Compound, Space group, Case, Method, Average volume per atom [Å3/atom], experiment
Cs₃BaCd₂Cl₉, P3̄m1, -, r²SCAN+rVV10, 32.3, -
Sr5BiS2F9, P4mm, -, r²SCAN+rVV10, 17.8, -
CsAuS₃, C2/c, -, r²SCAN, 30.1, -
Co₂NiAl₅, I4mm, -1.2% strain applied along the [100] axis, EAM (force field), 12.3, -
ScZn₁₁Ge, C2/m, -, r²SCAN, 15.2, -
hexagonal tungsten bronze FeF₃, -, -, r²SCAN, 14.8, FeF3 (R-3c): volume = 12.98 Å³/atom (diffraction)
half-Heusler CePdBi, -, -, r²SCAN+rVV10, 26.5, -
V₂PdAuS₄, P312, -, r²SCAN, 16.3, -
V3As2Se3, P63/mmc, -, r²SCAN+rVV10, 19.0, -
C₁₆H₆F₄N₂O₂, P2₁/c, -, r²SCAN+D3(BJ), 10.0, "volume = 10.29 Å³/atom (100 K, diffraction)"
CoBiS, Pmn21, +0.75% biaxial strain in the (010) plane, r²SCAN-L, 18.6, -
TaMo2, Cmme, -, r²SCAN+SOC, 16.4, -
Ta2Fe3Mn, R-3m, -, HSEsol, 13.8, -
Ni₂Ge, P6₃/mmc, -, r²SCAN+rVV10, 11.4, -
NiSn₈, P6̄2m, -, r²SCAN+rVV10, 25.0, -
HfMnRu₂, P4/mmm, -, GGA-PBEsol, 14.8, -